Calculated properties

Ca2AgBiS4 (P2/m), on the lattice of Ca2AgBiSe4
functional: r2SCAN meta-GGA
computed minimum vertical band gap: 1.416 eV

Mg2PbSnSe4 (P2/m)
functional: HSE06 hybrid DFT
computed minimum vertical band gap: 0.997 eV
hole effective mass mh* harmonically averaged over directions: 0.263 m_e

Sr4Br3Cl5 (Pm), +5.4% [100]/[010] shear strain
functional: DFT-LDA
computed minimum vertical band gap: 4.540 eV

MgSnPAs (Cc), (010) surface, 8.5 Å film
functional: HSE06 hybrid DFT
computed minimum vertical band gap: 1.887 eV

Zn4InGaO7 (P63/mmc)
functional: r2SCAN meta-GGA
computed minimum vertical band gap: 1.508 eV

γ-tellurium dioxide (P212121), +4.5% [010]/[001] shear strain
functional: HSE06 hybrid DFT
computed minimum vertical band gap: 4.457 eV
experiment: unstrained TeO2 (alpha-TeO2 (paratellurite), P41212): smallest direct gap = 3.79 eV (powder, diffuse reflectance spectroscopy)

selenium trioxide (P-421c), at p = 2 GPa
functional: SCAN+rVV10
computed minimum vertical band gap: 2.815 eV

RbAgC2 (P4/mmm), (110) surface, 18.9 Å thick film
functional: HSE06 hybrid DFT
computed minimum vertical band gap: 3.589 eV

InGa3N4 (Pmm2)
functional: DFT (PBEsol)
computed minimum vertical band gap: 0.860 eV
experiment: In0.25Ga0.75N (alloy, wurtzite, P63mc): band gap = 2.71 eV (film, spectroscopic ellipsometry)

NaPbTiBiO6 (F-43m)
functional: HSE06 hybrid DFT
computed minimum vertical band gap: 2.524 eV

zirconium trisulfide (P21/m), ε_[010] = -1.5%, uniaxial
functional: rVV10
computed minimum vertical band gap: 1.156 eV
experiment: unstrained ZrS3 (ZrSe3 type, P21/m): smallest direct gap = 2.57 eV (single crystal, E perpendicular to b, optical absorption)

KAgO2 (Pmmm), -1% biaxial strain in the (001) plane
functional: HSE06 hybrid DFT
computed minimum vertical band gap: 2.907 eV
hole effective mass mh* harmonically averaged over directions: 1.663 m_e
E_strain: 1.490 meV/atom
direction-averaged in-plane stress σip (positive for tension): -1.442 GPa

GaSiS (R-3m)
functional: r2SCAN+rVV10
computed minimum vertical band gap: 1.354 eV

InAl3Sb4 (P3m1), under biaxial strain of +1% in the (11-20) plane
functional: r2SCAN+D3(BJ)
computed minimum vertical band gap: 0.941 eV

LiLuTe2 (R-3m)
functional: r2SCAN0
computed minimum vertical band gap: 4.106 eV

C2H4N4 (P21/c)
functional: evGW0@PBEsol
computed minimum vertical band gap: 7.656 eV